Simulation summary

With DFT-r2SCAN, we obtain for AuTeO4 (P21/c) an enthalpy of formation of -0.59 eV atom⁻¹.
With DFT-r2SCAN, we obtain for CaMg₂ZnF₈ (Cmmm) a shear modulus μ of 39.5 GPa, a Young's modulus of elasticity of 104 GPa, a Poisson coefficient of 0.32, a density of 3.47 g/cc, a bulk modulus B of 96.6 GPa and a universal anisotropy index A^U of 2.1.
Calculations on Ba3CaPt2O9 (C2/c) with DFT-HSE06 yield a largest magnitude of the magnetisation integrated over one Pt-centred atomic sphere of 0.35 μB and a largest magnitude of the magnetisation integrated over one O-centred atomic sphere of 0.18 μB.
With DFT-r2SCAN, we obtain for Ga₃N₂P (Cm) a unit-cell parameter a of 12.71 Å, a b lattice parameter of 3.402 Å and a c-axis lattice parameter of 8.026 Å.
Calculations on GdPdAl (Pnma) with PBEsol+DMFT yield a largest long-lived d-shell local moment in the paramagnetic state of 0.009 μB, a largest equal-time local magnetic moment of any d shell of 0.766 μB and a mass enhancement factor of 1.004.
Calculations on Tl3PS3 (R3m) with PET-OMat-S (machine-learned potential) yield a C44 of 3.29 GPa, a ν_VRH of 0.351, an aggregate compressional wave velocity V_P of 1.794 km s⁻¹, a transverse elastic wave velocity in the polycrystal of 0.860 km s⁻¹ and a Θ_D (elastic) of 94.70 K.
With DFT-r2SCAN, we obtain for La₄NiIr₂ (C2/m) an imaginary dielectric function ε_2 (interband only) at 3 eV of 13 and an imaginary dielectric function ε_2 (interband only) at 5 eV of 7.3.
With DFT-r2SCAN, we obtain for Ba5Pd2Sn (I4/mcm) an elastic stiffness C11 of 37.0 GPa, an elastic stiffness C12 of 23.0 GPa, an elastic stiffness C13 of 17.5 GPa, an elastic stiffness C33 of 35.5 GPa, an elastic stiffness C44 of 13.8 GPa and an elastic stiffness C66 of 8.2 GPa.
With HSE06 with spin–orbit coupling, we obtain for the InGaP (In fraction 0.3125)/AlGaAs (Al fraction 0.8125) heterojunction grown on GaAs(001) a conduction band offset of Al₀.₈₁₂₅Ga₀.₁₈₇₅As with respect to In₀.₃₁₂₅Ga₀.₆₈₇₅P of -0.041 eV, a valence band offset of In₀.₃₁₂₅Ga₀.₆₈₇₅P with respect to Al₀.₈₁₂₅Ga₀.₁₈₇₅As of 0.049 eV, a calculated band gap E_g of In₀.₃₁₂₅Ga₀.₆₈₇₅P of 1.960 eV and a calculated band gap E_g of Al₀.₈₁₂₅Ga₀.₁₈₇₅As of 1.967 eV.
With r2SCAN+rVV10, we obtain for Ca₂CdAs₂ (Cmc2₁) (at 600 K) a median mean free path Λ of thermal energy carriers of 17 nm, a v_median of heat-carrying phonons of 2.3 km s⁻¹ and a median relaxation time τ of the heat carriers of 5.4 ps.
With r2SCAN+rVV10, we obtain for TlCdIBr₂ (P2₁/m) a Cd–Br nearest-neighbor distance of 2.57 Å, a Cd–I nearest-neighbor distance of 2.74 Å and a Tl–Br nearest-neighbor distance of 3.38 Å.
Calculations on Ca₂Rh₄GeAs₃ (P-4m2) with DFT-r2SCAN yield an average net Bader charge per Ca atom of 1.42 e, an average net Bader charge per Rh atom of -0.56 e, an average net Bader charge per Ge atom of 0.22 e and an average net Bader charge per As atom of -0.28 e.
Calculations on PmInSnBr₆ (P-31c) with r2SCAN+rVV10 yield a density-of-states mass of conduction electrons of 4.8 mₑ, a 300 K effective density of conduction-band states N_C of 2.7e+20 cm⁻³, a CB1–CB2 separation of 0.00 eV, a valence-band hole effective mass of 0.79 mₑ, a hole density-of-states effective mass of 0.76 mₑ and a N_V (300 K) of 1.7e+19 cm⁻³.
With DFT-r2SCAN, we obtain for YMg₄Cu (Pmma) a mean atomic volume of 22.0 Å³ per atom.
Calculations on Fe3Al (Fm-3m) with revTPSS yield an enthalpy of formation of -0.16 eV atom⁻¹. As measured, Fe3Al (Fm-3m) has a formation enthalpy of -78 kJ/mol (assessed experimental data).
Calculations on NaSr₂IO₆ (P2₁/c) (at 300 K) with DFT-r2SCAN yield a third-order anharmonic force in classically sampled thermal configurations as a percent of the harmonic force of 14, a 4ph percentage of the scattering rate of heat-carrying modes of 12 and a tunnelling contribution as a percentage of thermal conductivity of 12.